{"compound": "GaPd2YSi", "space_group": "P4/nmm", "method": "DFT (r2SCAN)", "convex hull distance ΔE_hull [meV per atom]": 0.0, "cohesive energy [eV per atom]": 4.88, "electronic DOS g(E_F) [per eV per atom]": 0.51, "bare Sommerfeld coefficient [mJ/(mol K²)]": 6.00, "density [g/cm3]": 7.52}
{"compound": "LaRh2Sb2", "space_group": "P4/nmm", "method": "DFT (r2SCAN)", "convex hull distance ΔE_hull [meV per atom]": 0.0, "cohesive energy [eV per atom]": 4.93, "electronic DOS g(E_F) [per eV per atom]": 0.58, "bare Sommerfeld coefficient [mJ/(mol K²)]": 6.85, "density [g/cm3]": 8.96, "formation energy with SOC [eV per atom]": -0.940}
{"compound": "HfNi5Ge", "space_group": "P4/mmm", "method": "DFT (r2SCAN)", "convex hull distance ΔE_hull [meV per atom]": 76, "cohesive energy [eV per atom]": 5.13, "electronic DOS g(E_F) [per eV per atom]": 0.22, "bare Sommerfeld coefficient [mJ/(mol K²)]": 3.64, "density [g/cm3]": 10.06, "formation energy with SOC [eV per atom]": -0.343}
{"compound": "NiTi2B2", "space_group": "Cmmm", "method": "DFT (r2SCAN)", "convex hull distance ΔE_hull [meV per atom]": 24, "cohesive energy [eV per atom]": 6.09, "electronic DOS g(E_F) [per eV per atom]": 0.55, "bare Sommerfeld coefficient [mJ/(mol K²)]": 6.45, "density [g/cm3]": 5.59}
{"compound": "ordered SrAuSb0.5As0.5", "space_group": "P-6m2", "method": "r2SCAN+rVV10", "convex hull distance ΔE_hull [meV per atom]": 18, "cohesive energy [eV per atom]": 3.90, "electronic DOS g(E_F) [per eV per atom]": 0.06, "bare Sommerfeld coefficient [mJ/(mol K²)]": 0.42, "density [g/cm3]": 8.13, "formation energy with SOC [eV per atom]": -1.014}
{"compound": "InAuMg", "space_group": "F-43m", "method": "DFT (r2SCAN)", "convex hull distance ΔE_hull [meV per atom]": 0.0, "cohesive energy [eV per atom]": 2.97, "electronic DOS g(E_F) [per eV per atom]": 0.38, "bare Sommerfeld coefficient [mJ/(mol K²)]": 2.67, "density [g/cm3]": 8.31, "formation energy with SOC [eV per atom]": -0.484}
{"compound": "FeMnGe", "space_group": "P-62m", "method": "DFT (r2SCAN)", "convex hull distance ΔE_hull [meV per atom]": 31, "cohesive energy [eV per atom]": 4.05, "electronic DOS g(E_F) [per eV per atom]": 0.61, "bare Sommerfeld coefficient [mJ/(mol K²)]": 4.29, "density [g/cm3]": 7.74}
{"compound": "Pd5PtSe12", "space_group": "C2/m", "method": "r2SCAN+rVV10", "convex hull distance ΔE_hull [meV per atom]": 16, "cohesive energy [eV per atom]": 3.70, "electronic DOS g(E_F) [per eV per atom]": 0.29, "bare Sommerfeld coefficient [mJ/(mol K²)]": 12.2, "density [g/cm3]": 7.31, "formation energy with SOC [eV per atom]": -0.323}
{"compound": "Cu2Pd2Hf3As4", "space_group": "Pm", "method": "DFT (r2SCAN)", "convex hull distance ΔE_hull [meV per atom]": 73, "cohesive energy [eV per atom]": 4.91, "electronic DOS g(E_F) [per eV per atom]": 0.37, "bare Sommerfeld coefficient [mJ/(mol K²)]": 9.5, "density [g/cm3]": 10.18, "formation energy with SOC [eV per atom]": -0.672}
{"compound": "Pd3CuO6", "space_group": "Cmmm", "method": "r2SCAN+U", "convex hull distance ΔE_hull [meV per atom]": 0.0, "electronic DOS g(E_F) [per eV per atom]": 0.03, "bare Sommerfeld coefficient [mJ/(mol K²)]": 0.8, "density [g/cm3]": 7.27}
{"compound": "PdY6Te2", "space_group": "P-62m", "method": "r2SCAN+rVV10", "convex hull distance ΔE_hull [meV per atom]": 22, "cohesive energy [eV per atom]": 4.86, "electronic DOS g(E_F) [per eV per atom]": 0.84, "bare Sommerfeld coefficient [mJ/(mol K²)]": 17.82, "density [g/cm3]": 6.12, "formation energy with SOC [eV per atom]": -0.907}
{"compound": "Ti3NaS6", "space_group": "R-3", "method": "DFT (r2SCAN)", "convex hull distance ΔE_hull [meV per atom]": 0.0, "cohesive energy [eV per atom]": 4.87, "electronic DOS g(E_F) [per eV per atom]": 0.45, "bare Sommerfeld coefficient [mJ/(mol K²)]": 10.6, "density [g/cm3]": 2.77}
{"compound": "Zr2B3", "space_group": "Cmcm", "method": "DFT (r2SCAN)", "convex hull distance ΔE_hull [meV per atom]": 28, "cohesive energy [eV per atom]": 6.92, "electronic DOS g(E_F) [per eV per atom]": 0.34, "bare Sommerfeld coefficient [mJ/(mol K²)]": 4.05, "density [g/cm3]": 6.17}
{"compound": "RhMnTaTi", "space_group": "P4mm", "method": "DFT (r2SCAN)", "convex hull distance ΔE_hull [meV per atom]": 73, "cohesive energy [eV per atom]": 5.74, "electronic DOS g(E_F) [per eV per atom]": 0.77, "bare Sommerfeld coefficient [mJ/(mol K²)]": 7.20, "density [g/cm3]": 11.16, "formation energy with SOC [eV per atom]": -0.414}
{"compound": "NpMnO4", "space_group": "Cmmm", "method": "r2SCAN+U", "convex hull distance ΔE_hull [meV per atom]": 9, "electronic DOS g(E_F) [per eV per atom]": 0.05, "bare Sommerfeld coefficient [mJ/(mol K²)]": 0.72, "density [g/cm3]": 7.71, "formation energy with SOC [eV per atom]": -2.864}
{"compound": "Ba12P6N", "space_group": "R-3", "method": "r2SCAN+rVV10", "convex hull distance ΔE_hull [meV per atom]": 69, "cohesive energy [eV per atom]": 3.81, "electronic DOS g(E_F) [per eV per atom]": 0.39, "bare Sommerfeld coefficient [mJ/(mol K²)]": 17.7, "density [g/cm3]": 4.29}
{"compound": "SnAu6Ag2", "space_group": "C2/m", "method": "DFT (r2SCAN)", "convex hull distance ΔE_hull [meV per atom]": 54, "cohesive energy [eV per atom]": 3.31, "electronic DOS g(E_F) [per eV per atom]": 0.23, "bare Sommerfeld coefficient [mJ/(mol K²)]": 4.95, "density [g/cm3]": 15.29, "formation energy with SOC [eV per atom]": -0.016}
{"compound": "CuPd4Te", "space_group": "Cmcm", "method": "DFT (r2SCAN)", "convex hull distance ΔE_hull [meV per atom]": 46, "cohesive energy [eV per atom]": 3.94, "electronic DOS g(E_F) [per eV per atom]": 0.62, "bare Sommerfeld coefficient [mJ/(mol K²)]": 8.70, "density [g/cm3]": 10.96, "formation energy with SOC [eV per atom]": -0.171}
{"compound": "Pd3BiP", "space_group": "Imma", "method": "DFT (r2SCAN)", "convex hull distance ΔE_hull [meV per atom]": 87, "cohesive energy [eV per atom]": 3.93, "electronic DOS g(E_F) [per eV per atom]": 0.35, "bare Sommerfeld coefficient [mJ/(mol K²)]": 4.15, "density [g/cm3]": 9.95, "formation energy with SOC [eV per atom]": -0.305}
{"compound": "TaFe2B2", "space_group": "I4/mmm", "method": "DFT (r2SCAN)", "convex hull distance ΔE_hull [meV per atom]": 55, "cohesive energy [eV per atom]": 6.38, "electronic DOS g(E_F) [per eV per atom]": 0.44, "bare Sommerfeld coefficient [mJ/(mol K²)]": 5.15, "density [g/cm3]": 10.46, "formation energy with SOC [eV per atom]": -0.443}
{"compound": "ordered BaMg0.5Zn0.5Sb2", "space_group": "I-4m2", "method": "r2SCAN+rVV10", "convex hull distance ΔE_hull [meV per atom]": 4, "cohesive energy [eV per atom]": 3.23, "electronic DOS g(E_F) [per eV per atom]": 0.12, "bare Sommerfeld coefficient [mJ/(mol K²)]": 1.16, "density [g/cm3]": 5.74, "formation energy with SOC [eV per atom]": -0.845}
{"compound": "CoMnCaP2", "space_group": "I-4m2", "method": "DFT (r2SCAN)", "convex hull distance ΔE_hull [meV per atom]": 99, "cohesive energy [eV per atom]": 4.19, "electronic DOS g(E_F) [per eV per atom]": 0.32, "bare Sommerfeld coefficient [mJ/(mol K²)]": 3.75, "density [g/cm3]": 4.44}
{"compound": "Bi4Pd5", "space_group": "C2/m", "method": "DFT (r2SCAN)", "convex hull distance ΔE_hull [meV per atom]": 73, "cohesive energy [eV per atom]": 3.51, "electronic DOS g(E_F) [per eV per atom]": 0.46, "bare Sommerfeld coefficient [mJ/(mol K²)]": 9.72, "density [g/cm3]": 12.12, "formation energy with SOC [eV per atom]": -0.153}
{"compound": "maucherite (Ni11As8)", "measured": "density 8 g/cm³ (maucherite, specific gravity of mineral)", "method": "DFT (r2SCAN)", "convex hull distance ΔE_hull [meV per atom]": 0.0, "cohesive energy [eV per atom]": 4.21, "electronic DOS g(E_F) [per eV per atom]": 0.48, "bare Sommerfeld coefficient [mJ/(mol K²)]": 21.3, "density [g/cm3]": 8.16}
{"compound": "SrAgGe3", "space_group": "I4mm", "method": "DFT (r2SCAN)", "convex hull distance ΔE_hull [meV per atom]": 85, "cohesive energy [eV per atom]": 3.54, "electronic DOS g(E_F) [per eV per atom]": 0.27, "bare Sommerfeld coefficient [mJ/(mol K²)]": 3.15, "density [g/cm3]": 6.25}
{"compound": "ordered YIn0.75Ga0.25", "space_group": "Pmm2", "method": "DFT (r2SCAN)", "convex hull distance ΔE_hull [meV per atom]": 17, "cohesive energy [eV per atom]": 3.95, "electronic DOS g(E_F) [per eV per atom]": 0.60, "bare Sommerfeld coefficient [mJ/(mol K²)]": 2.84, "density [g/cm3]": 5.87}
{"compound": "C15 YIr2", "space_group": "Fd-3m", "measured": "formation enthalpy -178 kJ/mol, or -0.616 eV per atom (by direct-synthesis calorimetry)", "method": "DFT (r2SCAN)", "convex hull distance ΔE_hull [meV per atom]": 0.0, "cohesive energy [eV per atom]": 7.00, "electronic DOS g(E_F) [per eV per atom]": 0.52, "bare Sommerfeld coefficient [mJ/(mol K²)]": 3.69, "density [g/cm3]": 14.68, "formation energy with SOC [eV per atom]": -0.880}
{"compound": "ZnMg2BaSi", "space_group": "I4mm", "method": "DFT (r2SCAN)", "convex hull distance ΔE_hull [meV per atom]": 32, "cohesive energy [eV per atom]": 2.62, "electronic DOS g(E_F) [per eV per atom]": 0.37, "bare Sommerfeld coefficient [mJ/(mol K²)]": 4.35, "density [g/cm3]": 3.73}
{"compound": "Ti3RhPtIn3", "space_group": "P-6", "method": "DFT (r2SCAN)", "convex hull distance ΔE_hull [meV per atom]": 2, "cohesive energy [eV per atom]": 4.64, "electronic DOS g(E_F) [per eV per atom]": 0.47, "bare Sommerfeld coefficient [mJ/(mol K²)]": 8.80, "density [g/cm3]": 9.15, "formation energy with SOC [eV per atom]": -0.595}
{"compound": "Y2NiZnSi2", "space_group": "Pmm2", "method": "DFT (r2SCAN)", "convex hull distance ΔE_hull [meV per atom]": 7, "cohesive energy [eV per atom]": 4.73, "electronic DOS g(E_F) [per eV per atom]": 0.52, "bare Sommerfeld coefficient [mJ/(mol K²)]": 7.32, "density [g/cm3]": 5.23}
{"compound": "Pd3Si", "space_group": "Pnma", "measured": "density 10.12 g/cm³ (cementite (D011), calculated from X-ray cell)", "method": "DFT (r2SCAN)", "convex hull distance ΔE_hull [meV per atom]": 0.0, "cohesive energy [eV per atom]": 4.85, "electronic DOS g(E_F) [per eV per atom]": 0.20, "bare Sommerfeld coefficient [mJ/(mol K²)]": 1.92, "density [g/cm3]": 9.94}
{"compound": "Ir2Fe", "space_group": "C2/m", "method": "DFT (r2SCAN)", "convex hull distance ΔE_hull [meV per atom]": 50, "cohesive energy [eV per atom]": 6.40, "electronic DOS g(E_F) [per eV per atom]": 0.70, "bare Sommerfeld coefficient [mJ/(mol K²)]": 4.92, "density [g/cm3]": 17.95, "formation energy with SOC [eV per atom]": -0.096}